DFT results

[HSE] C16H11N3 [P-1]: calculated band gap = 2.51 eV
[r2SCAN+rVV10] P-3m1 Ta2C(10-10) on Fm-3m SrTe(100): shortest distance across = 2.74 Å, interface dipole = 1.03 eV
[LDA] In₃GaTe₂SeS [Cm]: hole mass (harmonic mean over directions) = 0.158 m_e
[r²SCAN] fluorite-type NbH2 [Fm-3m]: plasma frequency = 6.05 eV, rms Fermi velocity = 5.96 ×10⁵ m/s, resistivity times mean free path = 8.17 ×10⁻¹⁶ Ω m²
[r2SCAN with HSE06 band edges] CoBO₃ [R3̄c], fluorine atom occupying an oxygen lattice site (F(O)), host decomposition products as atomic reservoirs: formation energy with Fermi level at valence band top (charge +1) = -0.22 eV, formation energy with Fermi level at valence band top (charge 0) = 1.42 eV
[HSE] Fe₂Ni₉Pb [P4/mmm] (remark: doubtful: it includes the strain energy of another functional's geometry): formation energy = -0.11 eV/atom
[r²SCAN] Ba₅MgIn₄ [P4/mmm]: interband ε2 (0.5 eV) = 52, interband ε2 (0.75 eV) = 36, interband ε2 (1 eV) = 21, interband ε2 (1.25 eV) = 19, interband ε2 (1.5 eV) = 20, interband ε2 (2 eV) = 14
[r²SCAN] Nb2MoRu [P4/mmm]: quadrupole coupling size (Mo) = 3.30 MHz, highest NQR line (Mo) = 0.990 MHz, field gradient Vzz (Ru) = -4.89 ×10²¹ V/m², field gradient's asymmetry (Ru) = 0.00, quadrupole coupling size (Ru) = 54.4 MHz, highest NQR line (Ru) = 16.3 MHz
[r²SCAN] Ca₂NiCuAs₂ [P6̄m2]: formation energy = -0.92 eV/atom
[r2SCAN with HSE06 band edges] ordered Mg₀.₅Cd₀.₅O [R3̄m], lithium atom occupying a magnesium lattice site (Li(Mg)): unpaired electrons (charge +1) = 0.00, unpaired electrons (charge 0) = 1, unpaired electrons (charge -1) = 0.00
[r2SCAN+rVV10 with HSE06 band edges] Ag(111) (Fm3̄m)/Ca₂SiO₄(010) (Pnma), fit 2 (remark: this method failed a lab check: a barrier's change between two metals on one substrate): electron barrier = 2.43 eV, hole barrier = 3.50 eV
[r2SCAN+rVV10] LaCo [R3̄m]: absorption of a small sphere in water (400 to 700 nm) = 14 μm²/μm³, absorption of a small sphere in water (700 to 1350 nm) = 4.7 μm²/μm³
[r²SCAN] KH₃P₂O₆ [P2₁/c]: distance to the next valence band = 0.00 eV
[mBEEF] BeCN₂ [I4̄2d], +0.75% (001) biaxial strain: volume = 9.7 Å³/atom
[r2SCAN+rVV10] Ba₂SiTe₄(010) surface [P2₁/m], Te termination above Ba₂SiTe₂, from the bulk band edges: surface electron affinity = 3.82 eV
[r2SCAN+D3(BJ)] rhombohedral As₂Te₃, -1.6% (0001) biaxial strain: lattice constant a = 3.980 Å, lattice constant c = 30.24 Å, density = 6.396 g/cm³, mean distance to the nearest neighbour = 2.837 Å, shortest distance from Te to its first shell of neighbours = 2.807 Å, longest distance from Te to its first shell of neighbours = 2.957 Å [lab value: unstrained As2Te3 (R-3m): a = 4.047, c = 29.492 Å (300 K, powder diffraction); unstrained As2Te3 (monoclinic, C2/m): density = 6.25 g/cm³]
[r²SCAN] AuInS [P21/c], at 600 K: lattice thermal conductivity within one 100 nm grain (a) = 3.0 W/(m K), lattice thermal conductivity within one 100 nm grain (b) = 2.8 W/(m K), lattice thermal conductivity within one 100 nm grain (c) = 1.2 W/(m K)
[r²SCAN] NiRh₅Se₈ [F4̄3m]: electrons per atom (filled shells, Ni 3d) = 8.8, band centre from the Fermi level (filled shells, Ni 3d) = -1.64 eV, electrons per atom (filled shells, Rh 4d) = 8.0, band centre from the Fermi level (filled shells, Rh 4d) = -2.73 eV, electrons per atom (filled shells, Se 4p) = 4.3, band centre from the Fermi level (filled shells, Se 4p) = -4.11 eV
[HSEsol] BaTm2ZnO5 [Pnma]: formation energy = -3.15 eV/atom
[r²SCAN] WCr₂Al [Fm3̄m]: nearest neighbours (Cr–Al) = 2.61 Å, nearest neighbours (W–Cr) = 2.61 Å
[r²SCAN] ScP–6H-SiC(0001) interface: interface energy = 1.94 J/m²
[MS2] ordered AlAs₀.₅Sb₀.₅ [P4̄m2], -0.5% strain applied along the [110] axis: energy relative to the unstrained cell = 0.142 meV/atom, uniaxial stress, positive in tension = -0.343 GPa
[r2SCAN+U+rVV10] K₃Na₃MnCl₈ [R3̄m]: electron effective mass = 0.46 m_e
[PET-OMat-S (machine-learned potential)] CrCo₂Ge [P4/mmm], +0.8% (110) biaxial strain: volume = 11.9 Å³/atom
[r²SCAN] Ca₂Mg₆In₃ [P6̄2m]: permittivity at 633 nm (ε1) = -9.9, permittivity at 633 nm (ε2) = 15
[r2SCAN+SOC] KNaMoBr₆ [P3̄1c]: orbital moments (spins along [1 −1 0], Mo) = -0.140 μB
[r²SCAN] CaPd3As [Imma]: colour CIELAB (L*) = 78, colour CIELAB (a*) = 1, colour CIELAB (b*) = 1, colour CIELAB (C*) = 2
[r2SCAN+rVV10] CsPrCdSe₃ [Cmcm]: bulk over shear modulus = 1.59, longitudinal sound speed = 2.95 km/s, transverse sound speed = 1.73 km/s, mean sound speed = 1.92 km/s, Debye temperature = 178 K, minimum lattice thermal conductivity = 0.35 W/(m K)
[r²SCAN] Mg3Zr [P4/mmm], neutral H interstitial, 32-atom cell: largest shift of a host atom = 0.081 Å
[r2SCAN+rVV10] P63mc AlN(0001)B on P63mc ZnO(0001)A, fit 3 (remark: this method missed its lab check): conduction offset (film less substrate) = 2.66 eV [lab value: the interface of AlN with ZnO: conduction band offset = 3.29 eV (in size, XPS)]
[r²SCAN] CmFe₂AsN [Cmcm]: nearest neighbours (Fe–N) = 1.93 Å, nearest neighbours (Fe–As) = 2.41 Å, nearest neighbours (Cm–N) = 2.57 Å
[SCAN] Li₂Pt₃B [P4₃32]: formation energy = -0.67 eV/atom